LiNpCu2P2 in P-3m1 by r2SCAN → color coordinate L* 71, CIELAB red-green coordinate a* 0.00, CIELAB b* 1, colour coordinate C* (CIELAB) 1
Zr3SSe5 in P3m1 by LDA → calculated minimum direct band gap 0.801 eV
RbFeCl3·2H2O in Pcca by r²SCAN+U shifted to the HSE06 gap → refractive index n (λ → ∞) 1.66, ε_inf 2.74, index of refraction at 589 nm 1.68, double refraction at long wavelengths 0.063, birefringence at a wavelength of 589 nm 0.067, Abbe no. 45
TaNb2Au6 in R-3m, at 4 GPa by r2SCAN → lowest zone-center optical phonon frequency (negative if imaginary) 53.03 cm-1
CuPdRhSe4 in Imma by r2SCAN → Cu 3d projected DOS at the Fermi level (states/eV per Cu atom) 0.29, Pd 4d projected DOS at the Fermi level (states/eV per Pd atom) 0.16, Rh 4d projected DOS at the Fermi level (states/eV per Rh atom) 0.17, Se 4p projected DOS at the Fermi level (states/eV per Se atom) 0.37
Bi2SO5 in P1, at p = 5 GPa by r2SCAN → atomic volume 13.2 Å³ per atom
Mn2VO3(PO4) in Cm by r²SCAN+U → vibrational free energy at 50 K 79 meV per atom, vibrational free energy at 100 K 77 meV per atom, vibrational free energy at 200 K 68 meV per atom, vibrational free energy at 298 K 52 meV per atom, vibrational free energy at 600 K -30 meV per atom, vibrational free energy at 1000 K -192 meV per atom
La4LuScO9 in Cm, Cl incorporated on the O sublattice (site 1 of 9), 1 of 18 replaced by PBEsol (remark: doubtful: two programs disagree under PBEsol) → ΔE_sub 2.53 eV
ordered Mg0.2Cd0.8Te in I-4m2, vacancy on the Te sublattice, Wyckoff position 2c at (0, 0.5, 0.25), growth conditions giving the defect its lowest formation energy by r²SCAN+rVV10 with HSE06 band edges (remark: further charges may be stable) → E_f(q = +2, EF = E_VBM) 0.07 eV, E_f(q = +1, EF = E_VBM) 1.40 eV, E_f(q = 0, EF = E_VBM) 1.84 eV, E_f(q = -1, EF = E_VBM) 3.50 eV, E_f(q = -2, EF = E_VBM) 5.06 eV
chromium ditelluride, atomically thin sheet by HSE06 → largest local magnetic moment (spin contribution) 3.158 μB
LaRh3O6 in Pnma by r2SCAN → ΔEf -1.63 eV atom⁻¹
Mg5Sc2O8 in I4/mmm, temperature: 300 by Boltzmann equation in r²SCAN → avg. lattice thermal conductivity (LTC) at 300 K with the r2SCAN meta-GGA 10.6 W m⁻¹ K⁻¹, r2SCAN BTE phonon thermal conductivity κph in the direction of poorest heat conduction at 300 K 10.07 W m⁻¹ K⁻¹, highest-to-lowest directional ratio of lattice thermal conductivity κl at 300 K obtained by solving the BTE with r2SCAN force constants 1.08, mean relative phonon linewidth at 300 K (BTE, r2SCAN) 1.66 %, relative coherence contribution to the lattice thermal conductivity at 300 K (BTE, r2SCAN) 6.93 %
magnesium orthovanadate in R-3m by r2SCAN → ΔEf -2.82 eV atom⁻¹
β-trisilicon tetranitride in P6_3/m, Al incorporated on the Si sublattice, under the most favorable growth conditions for the defect by r²SCAN with HSE06 band edges → midgap formation energy -0.02 eV
RbGeB3O7 in Pna2_1 by r2SCAN → G-modulus 22.9 GPa, tensile modulus 56.1 GPa, Poisson's coefficient ν 0.22, ρ_calc 3.23 g/cc, bulk modulus under hydrostatic loading 30.7 GPa, universal anisotropy index A^U 1.9
SrYOsO6 in P-31c by r2SCAN → Os-site μ_spin magnitude (incl. SOC) 0.41 μB, total spin mag. moment incl. SO coupling 0.93 μB per formula unit
ordered Mg0.25Hg0.75Te in P-43m by HSE06 → calculated energy gap 0.77 eV
Ca2PdSn8 in P4/mmm by r2SCAN → absorptive part of the interband relative permittivity at 0.5 eV 161, absorptive part of the interband relative permittivity at 0.75 eV 119, absorptive part of the interband relative permittivity at 1 eV 83, absorptive part of the interband relative permittivity at 1.25 eV 62, absorptive part of the interband relative permittivity at 1.5 eV 38, absorptive part of the interband relative permittivity at 2 eV 22
EuBr2·6H2O in P321 by r²SCAN+rVV10 → Eu local moment 6.78 μB
RbSc5Te8 in C2/m, absolute temperature 300 K by r²SCAN+rVV10 → upper cut-off frequency enclosing 50% of the integrated spectral thermal conductivity κ(ω) 41 cm-1, upper cut-off frequency enclosing 90% of the integrated spectral thermal conductivity κ(ω) 166 cm-1
La3TiSb5 in P6_3/mcm, -1% [11-20] uniaxial strain by r2SCAN → lattice constant c 6.305 Å, ρ_calc 7.075 g/cc, mean NN distance 3.040 Å, shortest Sb–neighbor distance in the first coordination shell 2.850 Å, distance from Sb to its farthest first-shell neighbor 3.584 Å [experiment: unstrained La3TiSb5 (P63/mcm): c = 6.278 Å (295 K, powder X-ray diffraction)]
FeIr3Ga2 in P4/mmm by r2SCAN → μ0M 0.62 T, electron spin polarisation at εF -32 %
TiTa2Pt in P4_2/mmc by r2SCAN → density of states at the Fermi energy including spin-orbit interaction 0.45 per eV per atom, E_coh with spin-orbit coupling 6.79 eV atom⁻¹
gaudefroyite (Ca4Mn3O3(BO3)3(CO3)) by r²SCAN+U → conduction-band effective mass parallel to the ab plane 7.4 m_e, electron effective mass along c 2.0 m_e
R-3m CdCN2(01-12) with a P4_2/mmc PtS(101) overlayer by r²SCAN+rVV10 → work of separation per unit area 0.84 J/m^2, minimum distance across the interface d_min 2.21 Å, interfacial dipole shift 1.21 eV
AlB3N4 in P-43m, +1.5% [111] uniaxial strain by r2SCAN → lowest zone-center optical phonon frequency (negative if imaginary) 470.8 cm-1, average κL at 300 K 114.6 W m⁻¹ K⁻¹, in-plane (⊥ c) lattice thermal conductivity at 300 K 116.9 W m⁻¹ K⁻¹, κL along the c axis at 300 K 110.0 W m⁻¹ K⁻¹, orientation-averaged phonon thermal conductivity at 300 K for isotopically pure material 120.6 W m⁻¹ K⁻¹
W2RuB2 in Pnnm by r2SCAN → density of states at the Fermi energy including spin-orbit interaction 0.56 per eV per atom, E_coh with spin-orbit coupling 7.04 eV atom⁻¹
YInSe3 in P21/m by r2SCAN → atomic volume 31.0 Å³ per atom
Ag2PdSnF8 in P-1, electrons by r²SCAN with spin–orbit coupling (remark: The undoped crystal's own electrons and holes change the coefficient by 10 μV/K or more up to 10¹⁸ per cm³ at 900 K, and the second set's often at heavier doping and lower temperature too. Those values hang on the gap, and on giving electrons and holes the same relaxation time. r2SCAN usually makes a gap too narrow. HSE06 gives these bands a gap of 2.94 eV) → thermoelectric power at 300 K and a carrier density of 1e+18 cm⁻³ -723 uV/K, thermoelectric power at 300 K and a carrier density of 1e+19 cm⁻³ -524 uV/K, thermoelectric power at 300 K and a carrier density of 1e+20 cm⁻³ -326 uV/K, thermoelectric power at 300 K and a carrier density of 1e+21 cm⁻³ -134 uV/K
Ag2CdSnS2Se2 in Fmm2, O incorporated on the S sublattice, 1 of 8 replaced by TPSS (remark: doubtful: it includes the strain energy of another functional's geometry) → ΔE_sub -0.55 eV
Ba3Si2P4 in C2/c, free carriers (electrons) by r²SCAN with spin–orbit coupling (remark: The undoped crystal's own electrons and holes change the coefficient by 10 μV/K or more up to 10¹⁸ per cm³ at 900 K, and the second set's often at heavier doping and lower temperature too. Those values hang on the gap, and on giving electrons and holes the same relaxation time. r2SCAN usually makes a gap too narrow. HSE06 gives these bands a gap of 1.24 eV) → maximum S²σ/τ at 300 K for abs(S) ≥ 100 μV/K 4.4 ×10¹⁰ W/(m K² s)
La4Ti2Zn2BiAs3O4 in Fmm2 by SevenNet-l3i5 (machine-learned potential) → ΔH_mix relative to La2TiZnAs2O2 (P-4m2) and La2TiZnBi2O2 (P-4m2) -3.894 meV per atom